DFT results

compound	space group	system	method	volume [Å³ per atom]	expt.
KNa4F5	R-3m	-	PET-MAD-S 1.6 (machine-learned potential)	13.4	-
double perovskite Sr$_{2}$GdRuO$_{6}$	-	-	DFT-r2SCAN	13.9	-
ordered BaHf$_{0.75}$Ti$_{0.25}$O$_{3}$	No. 38	-	DFT-r2SCAN	14.2	-
CuAt	No. 216	-	HSE06+D3	29.3	-
In$_{4}$Al$_{2}$AsPSb$_{4}$	No. 5	at 1 GPa	DFT (LDA)	28.9	-
monoclinic GaTe	C2/m	-	r2SCAN+rVV10	30.4	volume = 29.94 Å³/atom (diffraction)
C$_{8}$H$_{7}$N$_{3}$O$_{4}$	No. 2	-	r2SCAN+rVV10	9.2	volume = 9.81 Å³/atom (296 K, diffraction)
Zr$_{8}$Sb	No. 139	-	DFT-r2SCAN	22.8	-